{"formula": "Ca6HgSI6Cl6", "sg": "R-3", "xc": "r2SCAN meta-GGA", "density [g cm⁻³]": 3.69, "energy relative to competing phases [meV atom⁻¹]": 61, "cohesive energy per atom [eV atom⁻¹]": 3.60}
{"formula": "NaLi2P2", "sg": "I4/mmm", "xc": "r2SCAN meta-GGA", "mean atomic volume [Å³/atom]": 17.2}
{"formula": "RbNaNb2O6", "sg": "R3", "xc": "r²SCAN+rVV10", "magnetization M [μ_B/atom]": 0.00}
{"formula": "Zn2As2O7", "sg": "C2/m", "xc": "r2SCAN meta-GGA", "mean atomic volume [Å³/atom]": 11.9, "observed": "Zn2As2O7 (C2/c): volume 12.13 Å³/atom (240 K, diffraction)"}
{"formula": "Pt", "case": "under 2.5 GPa pressure", "xc": "EAM (force field)", "mean atomic volume [Å³/atom]": 14.9, "observed": "Pt (Fm-3m) at ambient pressure: volume 15.09 Å³/atom (diffraction)"}
{"formula": "GaSb grown in a hydrogen ambient (10^−3 bar, 400 °C, anion share 0.85) with Zn at a doping level of 10^20.03 cm⁻³ and given a post-growth anneal at 400 °C", "xc": "VASP (PBEsol with hybrid band edges)", "log10 of the p-type carrier density in 1/cm³": 20.03, "acceptor level above the valence band maximum [eV]": 0.0107, "supersaturation Δμ [eV]": -0.0530}
{"formula": "tr3-CaSi2", "case": "+1.2% axial strain in the [11-20] direction", "xc": "DFT (PBEsol)", "unit cell dimension c [Å]": 15.64, "density [g cm⁻³]": 2.420, "avg. NN distance rNN [Å]": 2.623, "shortest Ca nearest-neighbour distance [Å]": 3.058, "maximum first-shell Ca–neighbour separation r_max [Å]": 3.090, "average transverse strain [%]": -0.277, "observed": "unstrained CaSi2 (3-layer polytype, R-3m): a = 3.825, c = 15.882 Å (powder X-ray diffraction); unstrained CaSi2 (C12, R-3m): density 2.5 g/cm³"}
{"formula": "LaBi3O4Te2", "sg": "Cmcm", "xc": "r²SCAN+D4", "density [g cm⁻³]": 8.74}
{"formula": "ZnAl2S4", "sg": "Fd-3m", "xc": "HSE06 hybrid DFT", "heat of formation [eV atom⁻¹]": -1.18}
{"formula": "InGaCl6", "sg": "P312", "xc": "r²SCAN+rVV10", "magnetization M [μ_B/atom]": 0.00}
{"formula": "Hf4CoNi", "sg": "I422", "xc": "r2SCAN meta-GGA", "largest atom-resolved magnetic moment [μB]": 0.82, "μ_0M_s [T]": 0.12, "unsigned degree of spin polarisation at EF [%]": 28, "E(lowest non-FM order) − E(FM) [meV per magnetic atom]": 4}
{"formula": "ordered In0.5Al0.5N", "sg": "R3m", "case": "(0001)-plane biaxial strain: +1%", "xc": "PBEsol on HSE06 bands with spin–orbit coupling", "isotropically averaged electron mobility μe at 300 K [cm²/Vs]": 1281, "average electron mobility in the strained plane at 300 K [cm²/Vs]": 1238, "μe,⊥(300 K) along the strain-plane normal [cm²/Vs]": 1367, "directionally averaged hole mobility at 300 K [cm²/Vs]": 53.01, "average hole mobility in the strained plane at 300 K [cm²/Vs]": 72.05, "hole mobility perpendicular to the strained plane at 300 K [cm²/Vs]": 14.93}
{"formula": "CaAl6", "sg": "Pm-3m", "xc": "DFT (PBEsol)", "remark": "without LO-TO splitting", "highest-frequency Γ mode without LO–TO splitting [cm⁻¹]": 549}
{"formula": "CaTm4C2O3", "sg": "R-3m", "xc": "r2SCAN meta-GGA", "mean atomic volume [Å³/atom]": 14.3}
{"formula": "CaAlSiH", "sg": "P3m1", "case": "in the SrAlSiH lattice", "xc": "HSE06@PBE", "calculated minimum direct band gap [eV]": 1.654}
{"formula": "AuCu3-type YIn3", "xc": "DFT (PBE)", "near-Fermi-level density of states (DOS, window half-width ≈ 0.2 eV) [states/eV per atom]": 0.449, "average vF [10⁵ m/s]": 7.382}
{"formula": "half-Heusler ScPdSb", "sg": "F-43m", "xc": "DFT (PBEsol)", "min. optical phonon freq. at Γ (imag. as negative) [cm⁻¹]": 173.1, "mean phonon thermal conductivity κph at a temperature of 300 K [W m⁻¹ K⁻¹]": 13.96, "mean phonon thermal conductivity κph at 300 K, excluding phonon-isotope scattering [W m⁻¹ K⁻¹]": 14.34}
{"formula": "CdSiSeTe2", "case": "2D slab, parallel bilayer, Te-on-Si stacking", "xc": "DFT (PBEsol)", "remark": "doubtful", "near-Fermi-level density of states (DOS, window half-width ≈ 0.2 eV) [states/eV per atom]": 0.374}
{"formula": "LiB3", "sg": "I-4m2", "xc": "HSE06 hybrid DFT", "calculated minimum direct band gap [eV]": 1.43}
{"formula": "RuP", "sg": "Pnma", "xc": "r2SCAN meta-GGA", "largest atom-resolved magnetic moment [μB]": 0.25, "μ_0M_s [T]": 0.00, "unsigned degree of spin polarisation at EF [%]": 0.0, "E(lowest non-FM order) − E(FM) [meV per magnetic atom]": -8}
{"formula": "20 nm film of Ga22In14N36 doped with strontium", "xc": "VASP (PBE+U)", "trap energy ET − EV [eV]": 0.7606, "nonradiative electron capture barrier [eV]": 0.313, "log10 SRH carrier lifetime [s]": -6.02, "log₁₀ of the internal quantum efficiency ηi at J = 10 A/cm² [%]": 1.91}
{"formula": "YGaTeO6", "sg": "P312", "xc": "HSE06 hybrid DFT", "magnetization M [μ_B/atom]": 0.00}
{"formula": "VCoP", "sg": "Pnma", "xc": "r2SCAN meta-GGA", "heat of formation [eV atom⁻¹]": -0.84}
{"formula": "RbBiO3", "sg": "Pm-3m", "xc": "r2SCAN meta-GGA", "lowest Γ-point optical vibrational wavenumber [cm⁻¹]": 117, "maximum phonon frequency ω_max at the Gamma point (no NAC) [cm⁻¹]": 510}